{"formula": "3C-AlN", "case": "at 3 GPa", "experimental value": "AlN (P63mc) at ambient pressure: volume = 10.43 Å³/atom (diffraction)", "xc": "PET-MAD-S 1.6 (machine-learned potential)", "volume [Å³ per atom]": 10.3}
{"formula": "V₃NbAl₂N₂", "sg": "P3m1", "case": "-1.5% biaxial strain in the (11-20) plane", "xc": "GGA-PBEsol", "volume [Å³ per atom]": 11.8}
{"formula": "WSCl₄", "sg": "P1̄", "experimental value": "volume = 26.27 Å³/atom (diffraction)", "xc": "r²SCAN+U+rVV10", "volume [Å³ per atom]": 25.6}
{"formula": "Ba₂AcNpS₆", "sg": "P2₁/c", "xc": "r²SCAN+rVV10", "volume [Å³ per atom]": 29.5}